DFT results

ferrous selenate in Pnma by r²SCAN+U → effective hole mass along the crystallographic c axis 18 m0, hole mass along the b-axis 32 m0, m_h* along a 49 m0
Zr2Cr4Ga3N3 in C2/c by DFT (r2SCAN) → shortest Cr–N bond length 1.99 Å, shortest Zr–N bond length 2.28 Å, smallest gallium–gallium separation d_min 2.59 Å
Ni14CrSi in P4/mmm by DFT (r2SCAN) → average Bader volume of Cr 9.5 Å³, average Bader volume of Ni 10.7 Å³, average Bader volume of Si 11.1 Å³
strontium nitride iodide in R-3m, temp. 300 K by r²SCAN+rVV10 → a-axis lattice thermal conductivity of a single 100 nm grain 3.0 W/(m K), b-axis lattice thermal conductivity of a single 100 nm grain 3.0 W/(m K), c-axis lattice thermal conductivity of a single 100 nm grain 1.9 W/(m K)
diindium triselenide in Cmc21 by DFT (r2SCAN) → modulus of rigidity (G) 10 GPa, Young's modulus E 26 GPa
BaSi2O2N2 in Pbcn by r²SCAN + spin-orbit coupling → spin-splitting energy ΔE (VB) 0.00 meV, linear spin-splitting coefficient for holes 0.00 eV Å, spin-splitting energy ΔE (CB) 0.00 meV, CB spin-splitting coefficient α 0.00 eV Å
Ag2B2SeS3 in C2, holes by HSE06 + spin-orbit coupling → 900 K Seebeck coefficient when doped to 1e+18 carriers per cubic centimeter 763 μV K⁻¹, 900 K Seebeck coefficient when doped to 1e+19 carriers per cubic centimeter 566 μV K⁻¹, 900 K Seebeck coefficient when doped to 1e+20 carriers per cubic centimeter 372 μV K⁻¹, 900 K Seebeck coefficient when doped to 1e+21 carriers per cubic centimeter 197 μV K⁻¹
Al3Ag2NiZr2Hf in Amm2 by DFT (r2SCAN) → λ_dip (reflectance) 440 nm, reflectance at the local minimum of the reflection spectrum 46 %
SnAu2Sc in P4/mmm by PBEsol+SOC → calculated band-gap energy 0.00 eV
Pb2La5O12 in C2/m by DFT (r2SCAN) → average Pb-site bond length (6 nearest neighbors) 2.171 Å
tin diiodide(100) in C2/m, I termination above Sn and, on the other side, I termination above I and Sn by r²SCAN+rVV10 → mean specific surface energy 0.20 J/m^2, mean surface stress (f_xx + f_yy)/2 (tension positive) 0.2 N/m
BiGa2Se4 in P4/nnc by r²SCAN+rVV10 → average phonon frequency of the Bi atoms 74 cm-1, average phonon frequency of the Ga atoms 177 cm-1, average phonon frequency of the Se atoms 145 cm-1
Ti3Ca4O10(100) in Pbca, 3 O termination above 2 O by DFT (r2SCAN) → height of occupied surface states above the valence-band maximum (VBM) 0.15 eV, scalar surface stress ½ Tr f (positive if tensile) 1.1 N/m
PbSiC in Imm2 by hybrid DFT (HSE06) → cell volume per atom 18.5 Å³ per atom
PaGeO4F in C2/m by DFT (r2SCAN) → E(VB) − E(VB−1) 0.01 eV
Cr2MnO8 in P-3 by r²SCAN+U+rVV10 → N_v at 300 K 5.4e+20 per cm³, VB1–VB2 splitting in the spin channel of the VBM 0.01 eV, separation of the valence-band edges of the two spin channels 0.04 eV
Bi5Se8 in F-43m by r²SCAN+rVV10 (remark: metallic, and in good metals electrons carry most of the heat) → ratio of bulk to shear moduli (K/G) 7.12, longitudinal sound velocity 2.39 km/s, transverse speed of sound 0.82 km/s, average sound speed v_avg 0.93 km/s, Debye temperature θ_D 87 K, lower limit of lattice thermal conductivity 0.22 W/(m K)
film of Ag (001) on TiSi (210) by r²SCAN+rVV10 → work of separation (WoS) 2.11 J/m^2, work of adhesion (capped at twice the metal surface energy) 2.11 J/m^2, angle of contact 51 deg, equilibrium interface separation d_eq 1.91 Å
GeVO(PO4) in P-1 by r²SCAN+U (remark: without LO-TO splitting) → highest optical phonon frequency at Γ 1084 cm-1
Si2CN4 in Aea2, +1% biaxial strain parallel to (001), zero out-of-plane strain by DFT-PBEsol → lowest ω_opt(Γ) (< 0 if imaginary) 116.2 cm-1, average high-frequency dielectric constant 3.577, orientationally averaged refractive index in the long-wavelength limit 1.891
OsRb2O2Cl4 in I4/mmm by r²SCAN+rVV10 → average Bader volume of Rb 26.4 Å³, average Bader volume of Os 11.8 Å³, average Bader volume of O 18.5 Å³, average Bader volume of Cl 29.5 Å³
Ca2PO4Br in Pbcm by DFT (r2SCAN) → conduction-band effective mass 0.51 m0
huntite-type yttrium ferroborate in R32 by r²SCAN+U → effective mass of conduction electrons within the a–b plane 30 m0, electron mass parallel to the c-axis 27 m0
CdMg5S6 in C2/m, S_i defect by r²SCAN with HSE06 band edges → number of unpaired spins in charge state +2 0.00, number of unpaired spins in charge state +1 1, number of unpaired spins in charge state 0 0.00
GdKO2 in R-3m by DFT (r2SCAN) → average Bader charge of K 0.81 e, average Bader charge of Gd 2.07 e, average Bader charge of O -1.44 e
Cu2CaGeS4 in I-42m by DFT (r2SCAN) → C11 104 GPa, C12 69.3 GPa, C13 59.6 GPa, C33 57.4 GPa, C44 25.6 GPa, C66 16.4 GPa
Pb2Zn3S2Se3 in R3m by PET-OMAD-S (machine-learned potential) → ΔH_f -0.52 eV atom⁻¹
Ba2MgAg6In in C2/m by DFT (r2SCAN) → hyperbolic spectral bandwidth Δ(ħω) 0.00 eV, ⟨ε_2^inter⟩ (800–2500 nm) 42
Sc11Nb3O24 in P1, O vacancy, site 1a at 0.31 0.76 0.12 by r²SCAN with HSE06 band edges (remark: further charges may be stable) → zero-phonon line energy E_ZPL for capture of a hole by the defect with charge +1 3.51 eV
Tl2PbZrS4 in C2/c by r²SCAN+rVV10 → cell volume per atom 25.4 Å³ per atom; vs observed: volume 25.31 Å³/atom (296 K, diffraction)
I4/mcm TlInSe2 (100)/R-3m NaTmS2 (0001) interface by r²SCAN+rVV10 with HSE06 band edges (remark: 4f levels left out) → barrier height for holes going from TlInSe2 to NaTmS2 -0.909 eV, barrier height for electrons going from NaTmS2 to TlInSe2 -3.13 eV
triclinic zinc molybdenum oxide by hybrid DFT (HSE06) → calculated band-gap energy 5.32 eV; vs observed: optical gap 3.96 eV (roughly, as the cut-off of a 2 mm thickness, at an unstated temperature, by optical transmission, on a single crystal)